Simulation summary

monoclinic Zr2Mn4Al3C3 in C2/c, No. 15 | DFT-r2SCAN | Zr-4d N(EF) per eV per Zr atom 0.43 | Mn-3d N(EF) per eV per Mn atom 0.59 | Al-3p N(EF) per eV per Al atom 0.12 | C-2p N(EF) per eV per C atom 0.11
orthorhombic WMo2Al in Ama2, No. 40, (100) face, terminated by WMoAl over Mo | DFT-r2SCAN | E_vac − EF 4.72 eV
triclinic La4Co3FeO12 in P-1, No. 2 | r2SCAN+U | incompressibility 165 GPa
orthorhombic Mg14CdZnO16 in Pmmm, No. 47 | DFT-r2SCAN | avg. Bader vol. (Mg) 4.5 Å³ | avg. Bader vol. (Cd) 12.2 Å³ | avg. Bader vol. (Zn) 8.3 Å³ | avg. Bader vol. (O) 14.0 Å³
monoclinic Ba3Si2As4 in C2/c, No. 15, Se_{As}, Wyckoff position 8f (0.24, 0.43, 0.25), at the chemical potential limit most favorable to the defect | r2SCAN+rVV10 with HSE06 band edges | formation energy for EF in the middle of the band gap 0.61 eV
cubic Pd (111)/rhombohedral IrF3 (01-12) stack | r2SCAN+rVV10 with HSE06 band edges (remark: this method failed a lab check: a barrier's change between two metals on one substrate) | Schottky barrier to the conduction band 2.42 eV | Schottky barrier to the valence band 0.81 eV
shirokshinite (KNaMg2Si4O10F2), 600 K | DFT-r2SCAN | phonon thermal conductivity along the a axis 5.8 W/m·K | b-axis lattice thermal conductivity 6.0 W/m·K | c-axis phonon thermal conductivity kph 0.94 W/m·K
rhombohedral K4La3BiO8 in R-3m, No. 166 | DFT-r2SCAN | splitting of the top two valence bands 0.71 eV
Hf5TiN6 in R32, neutral B interstitial, 48-atom cell, from the pure elements | r2SCAN+SOC (remark: doubtful: it includes the strain energy of another functional's geometry) | energy of formation 4.44 eV
monoclinic NbW4 in C2/m, No. 12, (100) face, t_film = 19.4 Å | DFT-r2SCAN | ⟨dNN⟩ 2.685 Å | z_max − z_min of the slab's atomic positions 17.92 Å | shortest interatomic distance d_min 2.583 Å
MnOF in Imma, at 600 K | r2SCAN+U | median phonon MFP for thermal transport 10 nm | thermal-conductivity-weighted median phonon group velocity 3.6 km/s | median relaxation time of heat-carrying phonons 2.4 ps
tetragonal silver indium telluride in P-4m2, No. 115 | DFT-PBEsol (remark: without LO-TO splitting) | ω_max(Γ) 171 1/cm [experiment: AgInTe2 (I-42d): highest zone-centre phonon 168 cm⁻¹ (far-infrared reflectivity)]
tetragonal BiSn4Te3 in I4/mmm, No. 139 | r2SCAN+rVV10 | density of states at the Fermi energy including spin-orbit interaction 0.47 per eV per atom
rhombohedral beryllium sulfide in R3m, No. 160 | DFT-r2SCAN | refractive index n⊥ for polarisation normal to c 2.225 | n (E ∥ c) 2.225
orthorhombic Bi2CoO3(SO4) in Pbcm, No. 57 | DFT-HSE06 | magnitude of the largest Co magnetic moment within atomic spheres 2.59 μB
ZrAuIn in F-43m | MN12-SX | calculated band gap 0.91 eV
IrP3 in Im-3, temperature: 300 | Boltzmann equation in PET-MAD, on a structure that the potential relaxed and DFT didn't | direction-averaged lattice thermal conductivity at 300 K from the phonon BTE with a machine-learning interatomic potential 23.03 W/m·K | lattice thermal conductivity along the most conductive direction at 300 K from the Boltzmann transport equation with a machine-learned potential 23.03 W/m·K | lattice thermal conductivity along the least conductive direction at 300 K (BTE, machine-learned potential) 23.03 W/m·K | max-to-min anisotropy ratio of the phonon thermal conductivity at 300 K from BTE calculations with a machine-learned force field 1.00 | isotopically pure mean κL at 300 K (MLIP, BTE) 23.10 W/m·K | phonon ⟨Γ/ω⟩ at 300 K (MLIP, BTE) 0.58 %
Co6PdFe in Pmm2 | PBEsol+DMFT | largest long-lived d-shell local moment in the paramagnetic state 2.186 μB | maximum short-time (τ = 0) d-shell moment 2.579 μB
monoclinic Bi2CdS4 in C2/m, No. 12 | r2SCAN+rVV10 | calculated band gap 1.62 eV
monoclinic BaBe(PO4)F in Cc, No. 9 | r2SCAN with the gap of HSE06, with independent particles | n_max at 1310 nm 1.64
orthorhombic CaBiCrO5 in Pbca, No. 61 | r2SCAN+U | net spin moment 0.12 Bohr magnetons per atom
trigonal Pd3Zn2Al in P-3m1, No. 164 | DFT-r2SCAN | stiffness coefficient c11 251 GPa | stiffness coefficient c12 134 GPa | stiffness coefficient c13 106 GPa | stiffness coefficient c33 277 GPa | stiffness coefficient c44 31.9 GPa | stiffness coefficient c14 38.0 GPa
U2O3 in P-3m1 | r2SCAN+U | volume 15.6 Å³/atom
tetragonal Ti3Ni5 in P4/mmm, No. 123 | DFT-r2SCAN | small-sphere absorption in water over the 400–700 nm range 7.3 μm²/μm³ | small-sphere absorption in water over the 700–1350 nm range 5.9 μm²/μm³